First-principles data

1. W3MoSe6Te2 (space group Pmm2): B3LYP calculated widest DOS gap near the Fermi level EF 1.750 eV, calculated HOMO-LUMO energy gap ΔEHL 1.750 eV
2. Cd6S5Se (space group P3m1): PBEsol calculated widest DOS gap near the Fermi level EF 0.735 eV, calculated HOMO-LUMO energy gap ΔEHL 0.735 eV
3. Zn3CdSn2O8 (space group Pm): HSE06@PBE calculated widest DOS gap near the Fermi level EF 2.292 eV, calculated HOMO-LUMO energy gap ΔEHL 2.292 eV
4. ordered ZnS0.6Se0.4 (space group Cm): HSE06@PBE calculated widest DOS gap near the Fermi level EF 2.586 eV, calculated HOMO-LUMO energy gap ΔEHL 2.586 eV
5. rock-salt aluminum nitride, carbon atom occupying a nitrogen lattice site (C_{N}), doped with 12.5% carbon: PBE0+D3(BJ)-ATM (remark: doubtful: the moment doesn't fit the electron count, so bands are partly filled on this k-mesh) calculated widest DOS gap near the Fermi level EF 4.500 eV, calculated HOMO-LUMO energy gap ΔEHL 0.000 eV, total magnetic moment per cell 0.778 μB, largest local spin magnetic moment μ_spin 0.313 μB [experimental value: undoped AlN (wurtzite, P63mc): band gap = 6.2 eV (300 K, direct)]
6. rock-salt NaCl (space group Fm-3m): PBEsol calculated widest DOS gap near the Fermi level EF 5.046 eV, calculated HOMO-LUMO energy gap ΔEHL 5.046 eV [experimental value: band gap = 9.0 eV (approximate value)]
7. lead metastannate (PbSnO3) (space group Cmcm), neutral oxygen vacancy defect (Vac_{O}) (site 2 of 2), periodic cell with 30 atoms: r²SCAN+rVV10 calculated widest DOS gap near the Fermi level EF 1.486 eV, calculated HOMO-LUMO energy gap ΔEHL 1.486 eV [experimental value: undoped PbSnO3 (Fd-3m): band gap = 2.8 eV (powder, UV-vis diffuse reflectance)]
8. Rb3KH2F2 (space group I4/mmm): HSEsol calculated widest DOS gap near the Fermi level EF 4.389 eV, calculated HOMO-LUMO energy gap ΔEHL 4.389 eV
9. 2H-tungsten diselenide: PBE0@PBE calculated widest DOS gap near the Fermi level EF 1.988 eV, calculated HOMO-LUMO energy gap ΔEHL 1.988 eV [experimental value: band gap = 1.2 eV (n-type)]
10. B1 sodium bromide: LDA calculated widest DOS gap near the Fermi level EF 3.867 eV, calculated HOMO-LUMO energy gap ΔEHL 3.867 eV [experimental value: band gap = 7.4 eV]
11. 4H-zinc sulphide, selenium atom occupying a sulfur lattice site (Se_{S}) (site 2 of 2), 1 of 16 replaced: HSE06@PBE calculated widest DOS gap near the Fermi level EF 3.505 eV, calculated HOMO-LUMO energy gap ΔEHL 3.505 eV [experimental value: undoped ZnS (4H, P63mc): band gap = 3.85 eV]
12. NbMoReS6, nanosheet: HSE06 calculated widest DOS gap near the Fermi level EF 1.607 eV, calculated HOMO-LUMO energy gap ΔEHL 1.607 eV